rhombohedral double perovskite La2MnNiO6 by GW (G0W0@r2SCAN) -> computed least direct gap 3.22 eV, computed band gap with spin-orbit coupling 2.72 eV, distance between the two spins' valence tops 0.05 eV, distance between the two spins' conduction bottoms 0.45 eV, quasiparticle weight at valence top 0.71, quasiparticle weight at conduction bottom 0.71 [experimental value: La2MnNiO6 (P21/c): band gap 1.4 eV]
B2MgMnO6 in R-3, #148 by r2SCAN+U -> largest atomic moment 2.66 μB, magnetisation 0.00 T, lead of parallel spins over the best other order -1 meV per magnetic atom
B12BaY in P4/mmm, #123 by r2SCAN -> shear modulus 117 GPa, Young's modulus 285 GPa, Poisson ratio 0.21, density 4.07 g/cm³, hydrostatic bulk modulus 166 GPa, universal anisotropy index 1.4
Cl5La2 in P21/m, #11 by r2SCAN+rVV10 -> electron effective mass 6.50 m_e